First-principles data

[r²SCAN, for the best-conducting or the mean polarisation] BaGe3 (#194): energy of the lowest plasmon for the best-conducting or the mean polarisation = 11.86 eV
[DFT-PBEsol] rutile RuO2: volume = 10.3 Å³ per atom [experimental value: volume = 10.45 Å³/atom (diffraction)]
[DFT-PBEsol] LiAgSe (P21): shortest distance between two atoms = 2.602 Å
[MS2] InSbSe3 (#160), two-dimensional structure, layer number N = 1 (remark: doubtful: it includes the strain energy of another functional's geometry): cleavage energy = 0.01 J/m²